DFT results

Formula	Symmetry	System	Theory	Remark	Result	expt.
AuCaSrSb	F-43m	-	r²SCAN+rVV10	-	lattice vibrational entropy at 50 K 44.8 J/(mol K); lattice vibrational entropy at 100 K 94.4 J/(mol K); lattice vibrational entropy at 200 K 156.8 J/(mol K); lattice vibrational entropy at 298 K 195.2 J/(mol K); lattice vibrational entropy at 600 K 264.4 J/(mol K); lattice vibrational entropy at 1000 K 315.2 J/(mol K)	-
TaGa3	I4/mmm	-	PBEsol+DMFT at 600 K with a fixed double counting	-	magnetic-ion contribution to the states at the poorer edge of the DMFT gap (0 if there is no gap or a wide band sets it) 0.00 %; electronic heat capacity coefficient by DMFT 1.964 mJ/(mol K²)	-
Ga4Mn	Im-3m	+2% (111) biaxial strain, out-of-plane dimension fixed	PBEsol+DMFT	-	electronic specific-heat coefficient γ 21.010 mJ/(mol K²)	Ga4Mn (Im-3m): Sommerfeld coefficient = 9.15 mJ/(mol K²) (at low temperatures, by relaxation calorimetry, on several crystals glued together)
FeCoB glass (atomic ratio Fe:Co:B = 67:12:21)	-	-	r2SCAN	a learned potential made the glass	S_vib at room temperature 2.96 k_B per atom; zero-point energy (ZPE) 49.2 meV atom⁻¹	-